Computed values

Cs3ScGe3Cl12 (R3m) by a learned potential, harmonic, at constant volume, on a structure that the potential relaxed and DFT didn't → harmonic vibrational heat capacity at T = 298 K using a machine-learning force field (MLFF) 454 J/(mol K)
LiHo2Al (Fm-3m) by PET-OMat, quasi-harmonic to first order, at constant pressure (on a structure that the potential relaxed and DFT didn't) → heat capacity at constant pressure at 300 K by a learned potential 94.4 J/(mol K)
CaMg2Bi2 (P-3m1), at p = 2 GPa by PET-OMAD-S (machine-learned potential) → lowest ω_opt(Γ) (< 0 if imaginary) 62.30 cm^-1, average linear thermal expansion coefficient at 300 K 12.20 10⁻⁶/K, CTE perpendicular to c at 300 K 9.089 10⁻⁶/K, c-axis coefficient of thermal expansion (CTE) at 300 K 18.42 10⁻⁶/K, overall Grueneisen parameter (T = 300 K) 1.178, constant-pressure heat capacity at 300 K 120.30 J/(mol K)
LiF (Fm-3m) by PBEsol → average linear thermal expansion coefficient at 300 K 30.94 10⁻⁶/K, overall Grueneisen parameter (T = 300 K) 1.658, constant-pressure heat capacity at 300 K 42.14 J/(mol K), entropy (298.15 K) 34.98 J/(mol K); vs lab value: linear thermal expansion coefficient = 34.4 10⁻⁶/K (300 K), Grüneisen parameter = 1.66, heat capacity = 39.9 J/(mol K) (271.7 K), standard entropy = 36 J/(mol K) (cubic)
Zr7Sn (P-6m2) by PBEsol, quasi-harmonic to first order, at constant pressure, with the electrons' part, if any → Cp at 300 K (PBEsol) 200.0 J/(mol K)
ordered Mg0.5Cd0.5Se (R-3m) by PET-OMAD-S (machine-learned potential) → lowest ω_opt(Γ) (< 0 if imaginary) 72.78 cm^-1, average linear thermal expansion coefficient at 300 K 17.64 10⁻⁶/K, CTE perpendicular to c at 300 K 12.81 10⁻⁶/K, c-axis coefficient of thermal expansion (CTE) at 300 K 27.31 10⁻⁶/K, overall Grueneisen parameter (T = 300 K) 1.859, constant-pressure heat capacity at 300 K 49.58 J/(mol K)
Sr2NCl (R-3m) by PET-OMAD-S (machine-learned potential) → entropy (298.15 K) 131.48 J/(mol K)
D022 NbPd3 (I4/mmm) by PBEsol → entropy (298.15 K) 135.88 J/(mol K)
SrMo2O4 (P21/m), element: Mo by PET-OMat, harmonic, at constant volume, on a structure that the potential relaxed and DFT didn't → harmonic vibrational heat capacity at T = 298 K using a machine-learning force field (MLFF) 140.7 J/(mol K)
B2 BePd (Pm-3m) by PBEsol → average linear thermal expansion coefficient at 300 K 10.76 10⁻⁶/K, overall Grueneisen parameter (T = 300 K) 1.917, constant-pressure heat capacity at 300 K 43.62 J/(mol K), entropy (298.15 K) 48.02 J/(mol K)
penroseite (NiSe2), double counting: fixed, kelvin: 600 by PBEsol+DMFT at 600 K with a fixed double counting → electronic heat capacity coefficient by DMFT 9.3 mJ/(mol K²); vs lab value: NiSe2 (Pa-3): Sommerfeld coefficient = 8.49 mJ/(mol K²) (by heat capacity)
Hf3Ir3Ge2Si (P-62m) by a learned potential, harmonic, on a structure that the potential relaxed and DFT didn't → MLIP ratio of the top to the bottom of the first phonon gap (1 if gapless) 1.04, zero-point vibrational energy (ZPVE) from a machine-learning interatomic potential 31.4 meV per atom, harmonic lattice entropy at 298 K from ML force field phonons 313.2 J/(mol K)
Li6NiCo2O6F3 (C2/m) by harmonic phonons (r2SCAN+U, with PBEsol+U's Born charges) → ratio of upper to lower edge of the lowest phonon band gap (r2SCAN+U, 1 if no gap) 1, vibrational zero-point energy at the r2SCAN+U level 71.7 meV per atom, phonon entropy at 298 K calculated with r²SCAN+U 268 J/(mol K), phonon heat capacity at 298 K in the harmonic approximation (r2SCAN+U) 335 J/(mol K)
Ga3AlP4 (P3m1) by PBEsol → entropy (298.15 K) 201.84 J/(mol K)
PdIn (Pm-3m) by PBEsol → average linear thermal expansion coefficient at 300 K 17.33 10⁻⁶/K, overall Grueneisen parameter (T = 300 K) 2.971, constant-pressure heat capacity at 300 K 51.42 J/(mol K), entropy (298.15 K) 89.20 J/(mol K)
K3ScBr6 (R-3) by a learned potential, harmonic, on a structure that the potential relaxed and DFT didn't → MLIP ratio of the top to the bottom of the first phonon gap (1 if gapless) 1.13, zero-point vibrational energy (ZPVE) from a machine-learning interatomic potential 19.9 meV per atom, harmonic lattice entropy at 298 K from ML force field phonons 471 J/(mol K)
α-BeO by PBEsol → lowest ω_opt(Γ) (< 0 if imaginary) 323.7 cm^-1, average linear thermal expansion coefficient at 300 K 4.341 10⁻⁶/K, CTE perpendicular to c at 300 K 4.518 10⁻⁶/K, c-axis coefficient of thermal expansion (CTE) at 300 K 3.988 10⁻⁶/K, overall Grueneisen parameter (T = 300 K) 0.910, constant-pressure heat capacity at 300 K 25.88 J/(mol K); vs lab value: linear thermal expansion coefficient = 9 10⁻⁶/K (wurtzite, ceramic), linear thermal expansion coefficient = 7.1 10⁻⁶/K (in the basal plane, 301 to 525 K), linear thermal expansion coefficient = 6.7 10⁻⁶/K (along c, 301 to 747 K), Grüneisen parameter = 1.27, heat capacity = 25.4 J/(mol K) (298.15 K)
smithsonite (ZnCO3), at p = 2.5 GPa by PBEsol → lowest ω_opt(Γ) (< 0 if imaginary) 146.6 cm^-1, average linear thermal expansion coefficient at 300 K 9.646 10⁻⁶/K, overall Grueneisen parameter (T = 300 K) 1.394, constant-pressure heat capacity at 300 K 79.10 J/(mol K), entropy (298.15 K) 78.90 J/(mol K); vs lab value: ZnCO3 (R-3c) at ambient pressure: heat capacity = 79.7 J/(mol K) (298 K); ZnCO3 (calcite type, R-3c) at ambient pressure: linear thermal expansion coefficient = 23.51 10⁻⁶/K (along c, 298 K); ZnCO3 (smithsonite, R-3c) at ambient pressure: standard entropy = 82.4 J/(mol K) (298 K)
akimotoite (MgSiO3), at p = 9 GPa by PBEsol → lowest ω_opt(Γ) (< 0 if imaginary) 304.0 cm^-1, average linear thermal expansion coefficient at 300 K 5.122 10⁻⁶/K, CTE perpendicular to c at 300 K 4.519 10⁻⁶/K, c-axis coefficient of thermal expansion (CTE) at 300 K 6.327 10⁻⁶/K, overall Grueneisen parameter (T = 300 K) 1.223, constant-pressure heat capacity at 300 K 77.25 J/(mol K); vs lab value: MgSiO3 (Pbca) at ambient pressure: Grüneisen parameter = 1.05 (single crystal, 295 K); MgSiO3 (R-3) at ambient pressure: linear thermal expansion coefficient = 8.13 10⁻⁶/K (298 to 876 K, X-ray cell volumes); MgSiO3 (ilmenite, R-3) at ambient pressure: linear thermal expansion coefficient = 10 10⁻⁶/K (along c, 298 to 876 K), heat capacity = 78 J/(mol K) (300 K)
alpha-GaF3 by PBEsol → entropy (298.15 K) 86.92 J/(mol K), mean long-wavelength refractive index 1.531, birefringence (ne − no) 0.010; vs lab value: standard entropy = 96 J/(mol K) (298 K), refractive index = 1.457 (at 589 nm, only one index listed)
Zr5CuSn3 (P63/mcm) by PET-OMAD, by thermodynamic integration → m.p. (universal ML force field) 2057 K, melting enthalpy ΔHm from a foundation-model potential 323.1 kJ/mol, volume change on fusion calculated with a universal interatomic potential 6.2 %
ScAlGaN3 (P3m1) by PBEsol → constant-pressure heat capacity at 300 K 113.46 J/(mol K), entropy (298.15 K) 94.62 J/(mol K), mean long-wavelength refractive index 2.831
Mg2ZnTe3 (I-4m2) by PBEsol → lowest ω_opt(Γ) (< 0 if imaginary) 44.20 cm^-1, average linear thermal expansion coefficient at 300 K 5.526 10⁻⁶/K, overall Grueneisen parameter (T = 300 K) 0.535, constant-pressure heat capacity at 300 K 142.32 J/(mol K), entropy (298.15 K) 238.68 J/(mol K)
LiBeBr3 (C2/m) by PBEsol, harmonic, at constant volume → constant-volume heat capacity at 298 K (PBEsol, harmonic approximation) 112.5 J/(mol K)
Heusler Ni2MnGe (Fm-3m) by a learned potential, harmonic, at constant volume, on a structure that the potential relaxed and DFT didn't → harmonic vibrational heat capacity at T = 298 K using a machine-learning force field (MLFF) 93.6 J/(mol K)
Na2AgBi (Cmcm) by PET-OMAD, quasi-harmonic to first order, at constant pressure (on a structure that the potential relaxed and DFT didn't) → heat capacity at constant pressure at 300 K by a learned potential 101.6 J/(mol K)
Ag by PBEsol → average linear thermal expansion coefficient at 300 K 16.66 10⁻⁶/K, overall Grueneisen parameter (T = 300 K) 2.447, constant-pressure heat capacity at 300 K 25.31 J/(mol K), entropy (298.15 K) 41.19 J/(mol K); vs lab value: linear thermal expansion coefficient = 19.1 10⁻⁶/K (fcc, 273 to 373 K), Grüneisen parameter = 2.47 (thermodynamic identity), heat capacity = 6.095 cal/(mol K) (fcc), standard entropy = 42.55 J/(mol K) (native silver, 298 K)
cubic SrF2 (Fm-3m) by PET-MAD, by thermodynamic integration → m.p. (universal ML force field) 1713 K, melting enthalpy ΔHm from a foundation-model potential 27.3 kJ/mol, volume change on fusion calculated with a universal interatomic potential 6.2 %; vs lab value: melting point = 1750 K (calorimetry)
HfTcRuSb (P4/nmm), element: Sb by PBEsol, harmonic, at constant volume → constant-volume heat capacity at 298 K (PBEsol, harmonic approximation) 94.4 J/(mol K)
rock-salt CaTe (Fm-3m) by PET-OMAD-S (machine-learned potential) → average linear thermal expansion coefficient at 300 K 13.72 10⁻⁶/K, overall Grueneisen parameter (T = 300 K) 1.308, constant-pressure heat capacity at 300 K 49.00 J/(mol K), entropy (298.15 K) 80.66 J/(mol K); vs lab value: standard entropy = 77 J/(mol K) (cubic)
antiperovskite Sr3PbO (Pm-3m) by PET-OMAD-S (machine-learned potential) → average linear thermal expansion coefficient at 300 K 17.00 10⁻⁶/K, overall Grueneisen parameter (T = 300 K) 1.521, constant-pressure heat capacity at 300 K 121.80 J/(mol K), entropy (298.15 K) 206.40 J/(mol K)
SrAl2Si2 (P-3m1) by PBEsol → lowest ω_opt(Γ) (< 0 if imaginary) 106.5 cm^-1, average linear thermal expansion coefficient at 300 K 10.73 10⁻⁶/K, CTE perpendicular to c at 300 K 8.694 10⁻⁶/K, c-axis coefficient of thermal expansion (CTE) at 300 K 14.79 10⁻⁶/K, overall Grueneisen parameter (T = 300 K) 1.182, constant-pressure heat capacity at 300 K 113.15 J/(mol K)